Computed values

* ZrBaO3 in I4/mcm: r²SCAN occupation n_5p per Ba atom 5.9, occupied Ba 5p band center relative to the valence band maximum -10.62 eV, occupation n_4d per Zr atom 1.8, occupied Zr 4d band center relative to the valence band maximum -2.70 eV, occupation n_2p per O atom 5.1, occupied O 2p band center relative to the valence band maximum -1.65 eV
* ReTi2B2 in P4/mbm: GGA-PBEsol atomic volume 10.9 Å³ per atom; vs experimental value: volume 11.09 Å³/atom (diffraction)
* tetragonal scheelite VBiO4, Va_O defect: r2SCAN with HSE06 band edges (remark: further charges may be stable) (2+/1+) defect level above the top of the valence band 2.49 eV, (2+/1+) defect level below the bottom of the conduction band 0.80 eV
* TeF4 in P212121: r2SCAN+rVV10 ΔH_f -2.27 eV/atom; vs experimental value: formation enthalpy -1032.2 kJ/mol (298 K)